First-principles data

compound & space group & case & method & remark & result & observed \\
\hline
trigonal PtIrCu2Al6 & P3m1 & - & rSCAN & - & DOS within ~0.2 eV of EF 0.198 states/eV per atom & - \\
triclinic MgCr3Am4O12 & P-1 & - & HSE & - & calculated energy gap 0.00 eV & - \\
tetragonal SnF4 & I41/a & - & r²SCAN & - & formation enthalpy -2.60 eV atom⁻¹ & SnF4 (I4/mmm): formation enthalpy -2.463 eV/atom (298.15 K) \\
rhombohedral AgNO3 & R3c & - & r²SCAN & - & principal EFG component Vzz at the O site 21.5 ×10²¹ V/m²; (Vxx − Vyy)/Vzz at the O site 0.78; abs(CQ) for O 13.3 MHz; highest pure quadrupole resonance frequency of oxygen 3.65 MHz & - \\
triclinic PbC4NH5S2 & P-1 & electrons in the conduction band & HSE06 with spin–orbit coupling & - & thermoelectric power (TEP) at 600 K with doping of 1e+18 per cubic centimetre -720 μV K⁻¹; thermoelectric power (TEP) at 600 K with doping of 1e+19 per cubic centimetre -522 μV K⁻¹; thermoelectric power (TEP) at 600 K with doping of 1e+20 per cubic centimetre -324 μV K⁻¹; thermoelectric power (TEP) at 600 K with doping of 1e+21 per cubic centimetre -126 μV K⁻¹ & - \\
rhombohedral HfS2 & R-3m & ultrathin sheet, 3-layer stack & PET-OMat-S+D3(BJ) (machine-learned potential) & - & cleavage energy Ecl 0.41 J m-2 & - \\
orthorhombic BaVO2(SeO3)F & Pbca & (010) face, terminated by F over Ba, from the bulk band edges & HSE & - & E_vac − E_VBM 7.00 eV & - \\
Hf2TiAl & P4/mmm & - & MACE-MPA-0 (machine-learned potential) & - & wavenumber of the lowest-lying optical phonon at the Brillouin zone centre (negative if imaginary) 101.1 cm⁻¹ & - \\
monoclinic TlAgScBr6 & C2 & - & r2SCAN+rVV10 shifted to the HSE06 gap & - & refractive index n at 36° from [100] (λ = 589 nm) 1.86; refractive index along the b axis at 589 nm 2.15; refractive index at 32° from [001] at a wavelength of 589 nm 1.95 & - \\
rhombohedral In3GaAlP5 & R3m & - & LDA & doubtful: it includes the strain energy of another functional's geometry & formation enthalpy -0.29 eV atom⁻¹ & - \\
orthorhombic ScMgCo & Cmcm & - & r2SCAN with spin–orbit coupling & - & spin-only saturation magnetization μ₀M_s 0.16 T & - \\
rhombohedral Ba2Pd6GeB & R-3m & - & r²SCAN & - & principal EFG component Vzz at the B site 0.25 ×10²¹ V/m²; (Vxx − Vyy)/Vzz at the B site 0.00; abs(CQ) for B 0.243 MHz; highest pure quadrupole resonance frequency of boron 0.121 MHz & - \\
triclinic C11H13Cl2N3OPt & P-1 & - & r2SCAN+rVV10 shifted to the HSE06 gap & - & direct-transition absorption onset at α = 1 × 10⁴ cm⁻¹ 3.42 eV; calculated absorption onset energy minus bandgap 0.02 eV; direct-transition absorption onset at α = 10 × 10⁴ cm⁻¹ 3.77 eV; direct optical absorption coefficient α at λ = 589 nm 0.00 per μm; ideal solar cell efficiency for a 0.5 μm thick absorber with direct absorption only 1.5 % & - \\
MoPt2-type VPt2 & Immm & - & the RPA on formation and cohesion (on r2SCAN's orbitals) & - & ΔEf^RPA -0.578 eV atom⁻¹ & formation enthalpy -111.6 kJ/mol (direct synthesis calorimetry at 1473 K) \\
monoclinic Sr6Sb2PSe & P21/c & - & HSE & - & calculated energy gap 0.00 eV & - \\
rhombohedral Tm2Fe17C3 & R-3m & - & r²SCAN & - & volume 12.3 Å^3/atom & - \\
GaAs0.375Sb0.625/Al0.5Ga0.5As0.4375Sb0.5625 on InP(001) & - & - & HSE06 with spin–orbit coupling & - & barrier height for electrons going from GaAs0.375Sb0.625 to Al0.5Ga0.5As0.4375Sb0.5625 0.446 eV; barrier height for holes going from GaAs0.375Sb0.625 to Al0.5Ga0.5As0.4375Sb0.5625 0.294 eV; calculated energy gap of GaAs0.375Sb0.625 0.648 eV; calculated energy gap of Al0.5Ga0.5As0.4375Sb0.5625 1.39 eV & - \\
cubic Dy2O3(110) covered by monoclinic Cu2SiSe3(010) & - & - & r2SCAN+rVV10 & - & separation work 1.51 J m-2; minimum atom–atom distance between film and substrate 1.65 Å; dipole potential step across the interface 2.98 eV & - \\
Bi2ScO4Cl & P4/mmm & - & r²SCAN & has imaginary modes & minimum phonon frequency (negative if imaginary) -121 cm⁻¹; high-frequency edge of the phonon DOS 628 cm⁻¹; highest Γ-point LO phonon wavenumber 593 cm⁻¹ & - \\
monoclinic K2Hg(NO3)2 & C2/m & - & r²SCAN & - & energy above the hull (EAH) 62 meV/atom; cohesive energy per atom 3.52 eV atom⁻¹; density 3.07 g/cm3; formation energy per atom including spin-orbit coupling -0.892 eV atom⁻¹ & - \\
amorphous silicon-nitrogen-hydrogen (62 at.% Si, 32 at.% N and 6 at.% H, 2.383 g/cm3) & - & - & r²SCAN & a learned potential made the glass & low-frequency dielectric constant 13.147 & - \\
MgZnAl2 & I-4m2 & - & r²SCAN & - & calculated energy gap 0.00 eV & - \\
triclinic Rb2Sb2Se3S & P1 & Se vacancy, site at 0.93 0.46 0.93, multiplicity 1, Wyckoff letter a & r2SCAN+rVV10 with HSE06 band edges & further charges may be stable & unpaired electron number in the q = +2 state 0.00; unpaired electron number in the q = +1 state 1; unpaired electron number in the q = 0 state 0.00 & - \\
hexagonal Sc3Zr2Sb3 & P63/mcm & - & r²SCAN & - & real relative permittivity (n² − k²) at 633 nm 3.8; optical dielectric constant (imaginary part, 633 nm) 13 & - \\
rhombohedral MgBe4Se4S & R3m & (11-20) face & r2SCAN+rVV10 & - & E_vac − E_VBM 6.17 eV & - \\
rhombohedral BiAlO3 & R-3 & - & r2SCAN+rVV10 & - & ab-plane hole mass 1.5 m0; mh* along c 5.3 m0 & - \\
orthorhombic Ca2MgP2 & Cmc21 & - & r²SCAN & - & P rms displacement from equilibrium along a, ⟨u_a²⟩^(1/2), at 298 K 0.082 Å; RMS atomic displacement (P, b axis, 298 K) 0.091 Å; 298 K rms displacement ⟨u_c²⟩^(1/2) of phosphorus atoms 0.100 Å & - \\
tetragonal CsAgCdTe2 & I-4m2 & - & RPA@r2SCAN & - & formation enthalpy -0.73 eV atom⁻¹ & - \\
monoclinic AgPt(SO4)2 & C2/m & - & r²SCAN & - & elastic constant C11 74.6 GPa; elastic constant C12 28.9 GPa; elastic constant C13 28.8 GPa; elastic constant C22 169 GPa; elastic constant C23 53.3 GPa; elastic constant C33 80.4 GPa & - \\
tetragonal Rb3KS2 & P-4m2 & - & GGA-PBEsol & - & conduction-band effective mass 0.34 m0 & - \\
Bi2ZnS4 & C2/m & - & r2SCAN shifted to the HSE06 gap with spin–orbit coupling & - & calculated absorption onset energy minus bandgap 0.16 eV; direct-transition absorption onset at α = 10 × 10⁴ cm⁻¹ 2.24 eV; direct optical absorption coefficient α at λ = 589 nm 6.4 per μm; ideal solar cell efficiency for a 0.5 μm thick absorber with direct absorption only 24.6 % & - \\
amorphous hafnium lanthanum oxynitride (La/(Hf+La) = 0.17, N/(N+O) = 0.31) & - & - & r2SCAN+rVV10 & a learned potential made the glass & density 9.225 g/cm3; elastic modulus 144.691 GPa; average cation coordination number 6.145; average bond distance 2.205 Å; energy of formation -3.090 eV atom⁻¹ & - \\